We ran r²SCAN on americium trichloride (P6_3/m) and found that its net moment is 1.50 μB/atom. When BaSmCuS3 (Cmcm) is calculated with HSE, the energy of formation is -1.92 eV/atom. We ran GGA-PBEsol on CsCdBr3 (P63/mmc) and found that its lowest optical phonon at the zone centre (negative if imaginary) is 20.65 cm⁻¹, its mean electronic relative permittivity is 3.568, its long-wavelength refractive index (mean over directions) is 1.889 and its birefringence (extraordinary less ordinary index) is 0.044. In the lab, it shows a refractive index of 1.76 (at 1000 nm, quoted in a review table). When V2OTe2 (I4/mmm) is calculated with r2SCAN linear response, Monte Carlo, the Néel temperature by linear response is 530 K. When a sheet of BN (+3% biaxial strain in its plane) is calculated with rev-vdW-DF2, the calculated band gap is 4.36 eV. We ran GGA-PBEsol on ⅔ CN + ⅓ SiH3 on the C face of 3C-SiC(111) at +2.5% strain and found that its grafting energy is 0.890 eV per site. When Ni2Mn3F10 (C2/m) is calculated with r2SCAN+U, the density is 4.23 g/cm³ and the energy above competing phases is 27 meV/atom. We ran PBE disordered spins, mean field on Fe3Rh (Fm-3m) (transition: Curie) and found that its mean-field Curie temperature from disordered spins is 1543 K. When AuCu3-type ScGa3 (on the lattice of ScAl3) is calculated with r²SCAN, the electron-phonon coupling constant λ is 0.604 and the electrons' mean free path at 300 K is 7.828 nm. Experiment gives unstrained ScGa3 (Pm-3m) an electron–phonon coupling constant of 0.45 (by McMillan's formula, inverted McMillan formula from Tc and the Debye temperature). We ran r²SCAN on Er3Cu3Sb4 (I-43d) and found that its energy of formation is -0.80 eV/atom. We ran vdW-DF3-opt2 on calcium gallium sulfide (I-4) and found that its calculated band gap is 2.78 eV. Experimentally, CaGa2S4 (orthorhombic, Fddd) has a band gap of 4.2 eV. When hexagonal WC (P-6m2) (+2.25% biaxial strain in the (10-10) plane, other dimensions held) is calculated with r²SCAN, the lowest optical phonon at the zone centre (negative if imaginary) is 491.7 cm⁻¹. When Ba3Zn2Cd (P-3m1) is calculated with GGA-PBEsol, the energy of formation is -0.19 eV/atom. When LiThCuP2 (P-3m1) is calculated with r²SCAN, the volume is 19.3 Å³/atom. We ran GGA-PBEsol on cubic dimagnesium germanide (at 4.5 GPa) and found that its longitudinal speed of sound in a polycrystal is 6.366 km/s, its transverse speed of sound in a polycrystal is 3.835 km/s and its elastic Debye temperature is 465.5 K. Experiment gives Mg2Ge (Fm-3m) at ambient pressure a Debye temperature of 492 K (single crystal, from elastic constants). We ran r²SCAN on NbZrRuC (P-6m2) and found that its volume is 14.6 Å³/atom. When CaMg2N2 (P-3m1) is calculated with HSE, the net moment is 0.00 μB/atom. We ran GGA-PBEsol on SrMg2Sb2 (P-3m1) and found that its volume is 29.7 Å³/atom. When it is measured, the volume is 29.96 Å³/atom (diffraction). When cubic dirubidium selenide (temperature: 300) is calculated with r²SCAN, the ratio of the best direction's lattice thermal conductivity to the worst's at 300 K by the Boltzmann equation in r2SCAN is 1.00, the share of the lattice thermal conductivity that is tunnelling between modes at 300 K by the Boltzmann equation in r2SCAN is 3 % and the share of the heat-carrying phonons' scattering that is by four-phonon collisions at 300 K by the Boltzmann equation in r2SCAN is 16 %. We ran AMSET without the carriers' screening of phonons (r2SCAN's bands fitted to HSE06's, with spin-orbit coupling) on LuCuTe2 (P3m1) (temperature: 600, bands: hse06, carriers: electrons, doping: 20) and found that its mobility of electrons at 600 K by AMSET is 27 cm²/(V s), its mobility of electrons at 600 K by AMSET along the second-best axis is 40 cm²/(V s), its share of polar phonons in the pure crystal's scattering of electrons at 600 K is 91 %, its rate at which polar phonons scatter electrons in the pure crystal at 600 K is 121.6 per ps, its mobility with 10²⁰ electrons per cm³ at 600 K by AMSET is 23 cm²/(V s) and its conductivity with 10²⁰ electrons per cm³ at 600 K by AMSET is 364 S/cm. We ran r2SCAN+U on NiRuAsO6 (P312) and found that its largest atomic moment is 1.72 μB, its magnetisation is 0.00 T and its lead of parallel spins over the best other order is -58 meV per magnetic atom. We ran r2SCAN+U on Cr3F7 (P-1) and found that its volume is 15.7 Å³/atom. We ran PBE+SOC on sphalerite-type cadmium(II) selenide (at 3 GPa) and found that its calculated band gap is 0.58 eV. As measured, CdSe (sphalerite, F-43m) at ambient pressure has a band gap of 1.7 eV (300 K, direct). We ran r2SCAN+rVV10 on Cs2NaAu3Bi2 (R3m) and found that its net moment is 0.00 μB/atom. We ran BEEF-vdW on YRuP (Pnma) and found that its energy of formation is -1.04 eV/atom. When Mg2PtHg (P6_3/mmc) is calculated with GGA-PBE, the calculated band gap is 0.00 eV. We ran r2SCAN+rVV10 on Na2Sn2I3Br3 (R3) and found that its net moment is 0.00 μB/atom. When W7Rh2Sn (P4/mmm) is calculated with GGA-PBE, the volume is 16.4 Å³/atom. We ran r²SCAN on MgNi3 (I4/mmm) and found that its density is 7.05 g/cm³, its cohesive energy is 3.91 eV/atom and its states at Fermi level is 0.776 per eV per atom. When Al4Se3S (P3m1) (-1.5% biaxial strain in the (0001) plane) is calculated with LDA (VWN), the calculated band gap is 1.23 eV. We ran PBEsol on HfO2: the (−111) surface of monoclinic HfO2 with 1 N and 3 H added, and 2 O removed, structure db7214 and found that its energy from the start is -0.72 eV. When CaNi4Sn2 (I4/mcm) is calculated with PBEsol+DMFT at 600 K with a fixed double counting, paramagnetic, the paramagnet's gap by DMFT is 0.0 eV, the mass enhancement by DMFT is 1.3, the electronic heat capacity coefficient γ by DMFT, per formula unit is 10.9 mJ/(mol K²), the largest instantaneous local moment along one axis by DMFT is 0.95 μB and the paramagnet's largest lasting local moment along one axis by DMFT is 0.1 μB.